* Cu3Ni2SbO6 (C2/m): r2SCAN volumetric mass density 6.27 g/cm³, energy relative to competing phases -34 meV/atom, cohesive energy per atom 4.47 eV atom⁻¹
* ThTe (Pm-3m): r2SCAN integrated solar absorptance A_sol of an optically flat surface 51 %, Q_LSP (−ε′/ε″) at 633 nm 0.00, 633 nm reflectivity 43 %, visible light transmittance of a film 10 nm thick 46 %
* orthorhombic MgCdF4 (Cmc2_1, orthorhombic): r2SCAN εs 11.6
* trigonal CaSn2N2 (P-3m1, trigonal): HSE06 mean atomic volume 18.1 Å³ per atom
* rhombohedral Cs4SnCl6 (R-3c, rhombohedral): the Bethe-Salpeter equation (on r2SCAN's bands) S1 exciton binding energy (BSE) 1.184 eV, splitting between the lowest singlet and the lowest bright exciton 0.000 meV, offset above S1 of the lowest singlet exciton that is not optically dark 0.000 meV, total oscillator strength density of the lowest-lying bright exciton 0.92 per nm³, lowest bright exciton oscillator strength for optimally polarised light 2.8 per nm³, exciton singlet–triplet splitting 965.0 meV
* monoclinic GaAlSe3 (Cc, monoclinic): r2SCAN+rVV10 maximum eigenvalue of the hole effective-mass tensor 5.12 m_e, energy separation between the highest and second-highest valence bands at the VBM k-point 0.78 eV, smallest splitting between the lowest and next conduction bands near the conduction band minimum 0.27 eV, minimum energy spacing between the highest and second-highest valence bands near the band edge 0.40 eV
* cubic LiCaSb (F-43m, cubic): r2SCAN formation energy -1.00 eV atom⁻¹
* rhombohedral MgCdSe2 (R-3m, rhombohedral): PET-OMAD-S (machine-learned potential) formation energy -0.85 eV atom⁻¹
* diamond cubic Si (Fd-3m): HSE06 calculated minimum vertical band gap 3.320 eV [lab value: smallest direct gap 3.5 eV (298 K, at zone centre)]
* rhombohedral BiSbTe3 (R-3m, rhombohedral), 2D sheet, 3-layer slab: r2SCAN+D4 cleaving energy 0.26 J m⁻²
* cubic indium monofluoride (Fm-3m, cubic): LDA hole effective mass mh* harmonically averaged over directions 0.198 m_e
* Ca dopant in Al15Ga21N36: HSE06 with charge correction, and PBE+U band edges corrected to HSE06 defect energy level relative to the valence band maximum 1.002 eV
* cubic CsBeVO4 (F-43m, cubic): r2SCAN+rVV10 net magnetic moment μ 0.00 Bohr magnetons per atom
* NbCo3B2 (P6/mmm): PBE formation energy -0.42 eV atom⁻¹
* antifluorite beryllium carbide, at a pressure of 5 GPa: PBEsol calculated band gap Eg 1.09 eV
* cubic Lu2ZnS4 (Fd-3m, cubic): HSE06 mean atomic volume 22.8 Å³ per atom
* trigonal Cs2Zr(PO4)2 (P-3m1, trigonal): r2SCAN calculated min. direct gap 4.83 eV
* C1b MnPtSb, (110) surface, film 6.6 angstroms in thickness: r2SCAN net magnetic moment μ 1.36 Bohr magnetons per atom
* α-NiS (P63/mmc): r2SCAN in-plane ρλ product 14.62 10⁻¹⁶ Ω m², ρλ along the c-axis 7.137 10⁻¹⁶ Ω m²
* B19 TiPt (Pmma): PBEsol mean atomic volume 15.1 Å³ per atom [lab value: TiPt (Pm-3m): volume 16.26 Å³/atom (diffraction)]
* orthorhombic AcBrCl2 (Cmcm, orthorhombic): r2SCAN electronic dielectric permittivity εel (r2SCAN meta-GGA) 3.71
* beta-vanadium pentoxide: PET-MAD-S 1.6+D3(BJ) (machine-learned potential) mean atomic volume 11.2 Å³ per atom [lab value: V2O5 (Pmmn): volume 12.65 Å³/atom (diffraction)]
* W2SeSI2 (Imm2): optB86b-vdW formation energy -0.38 eV atom⁻¹
* Si2O3ClF (R3m): r2SCAN+rVV10 formation energy -2.80 eV atom⁻¹